Simulation summary

[r2SCAN+rVV10] LuBiSe3 (space group P21/m): volume = 28 Å³ per atom
[r²SCAN] trigonal LuMgAlC2 (space group P3m1): formation energy = -0.3 eV per atom
[r²SCAN] rock-salt CrN (space group Fm-3m): largest atomic moment = 2.31 μB, size of the spin polarisation at Fermi level = 0.0 %; vs observed: ordered moment 2.4 μB (for Cr, in the orthorhombic phase below the Néel point, by neutron diffraction)
[r²SCAN] orthorhombic NbMo3 (space group Cmmm): lowest optical phonon at the zone centre (negative if imaginary) = 107.4 cm⁻¹